[r²SCAN] tetragonal CaLa2YIr (P4/mmm): ρλ figure of merit along the worst transport axis = 20.2 ×10⁻¹⁶ Ω m²
[r²SCAN+rVV10] monoclinic Ba4GeI4 (C2/m), at T = 300 K: median group velocity v_g of the heat carriers in the direction of maximum thermal conductivity = 1.0 km s⁻¹, median phonon lifetime (heat-carrying modes, κ_max direction) = 10 ps
[HSE] Sb1.875In0.125S3 (Pnma), chemically disordered alloy: E_c(k) − E_VBM at zone-boundary k = (0, 0, 0.5) = 1.89 eV, E_c(k) − E_VBM at zone-boundary k = (0.5, 0, 0.5) = 1.93 eV, separation between the VBM and the conduction-band edge close to wave vector (0.04, 0.28, 0.01) = 2.08 eV
[r²SCAN+rVV10] Mg6SnBi2 (Immm): mean Bader effective charge Q_B of Mg = 1.38 e, mean Bader effective charge Q_B of Sn = -3.09 e, mean Bader effective charge Q_B of Bi = -2.61 e
[r²SCAN+rVV10] amorphous Al56Si44 oxide (remark: a learned potential made the glass): ε_∞ = 2.52, static dielectric constant κ = 6.22
[r²SCAN+rVV10] SrTa4S8 (P-1): density of states at the Fermi level with spin-orbit coupling = 0.37 per eV per atom
[r²SCAN+rVV10] AgCrTe4 (P2/m): silver 4d density of states at the Fermi energy per eV per silver atom = 0.13, chromium 3d density of states at the Fermi energy per eV per chromium atom = 0.21, tellurium 5s density of states at the Fermi energy per eV per tellurium atom = 0.011, tellurium 5p density of states at the Fermi energy per eV per tellurium atom = 0.33
[HSE] orthorhombic NaCd2Ta2N5 (Cmc2_1): computed direct band gap = 2.95 eV, computed band gap with SOC = 2.85 eV
[r²SCAN+rVV10] hexagonal CsGdS2 (P6_3/mmc), at T = 300 K: a-axis lattice thermal conductivity = 4.5 W/m-K, lattice thermal conductivity along the b axis = 4.5 W/m-K, lattice thermal conductivity along [001] = 2.5 W/m-K
[r²SCAN] orthorhombic Nb2O5 (P2_12_12): modulus of elasticity in shear = 62 GPa, modulus of elasticity in tension = 163 GPa [experiment: Nb2O5 (P2/m): shear modulus = 58.5 GPa (polycrystal, 295 K, sonic resonance); Nb2O5 (phase not stated): Young's modulus = 180 GPa (298 K)]
[r²SCAN+D3(BJ)] monoclinic In7GaSe5S3 (Pm), two-dimensional structure, 1 ML: energy of cleavage = 0.26 J m⁻²
[r²SCAN] Ba4Y3F17 (P1): electron effective mass m_e* at 17° from c = 1.5 m_e, electron effective mass at 22° from [11−1] = 1.7 m_e, electron effective mass at 20° from the normal to the ac plane = 1.8 m_e
[r²SCAN] Ca4MgAl2Si3O14 (P1) (remark: signs depend on the cell's orientation): piezoelectric constant d11 = -0.9 pC/N, piezoelectric constant d12 = 0.6 pC/N, piezoelectric constant d13 = 0.4 pC/N, piezoelectric constant d14 = -2.8 pC/N, piezoelectric constant d15 = 1.2 pC/N, piezoelectric constant d16 = -0.7 pC/N
[r²SCAN+U+rVV10] TlHg2MnCl8 (P-1): m_e* = 10.00 m_e
[r²SCAN] orthorhombic Cu2CdSiTe2S2 (Fmm2): bulk modulus = 62 GPa
[r²SCAN] CuMn(PO4)2 (P21/m): formation energy from the elements = -1.96 eV/atom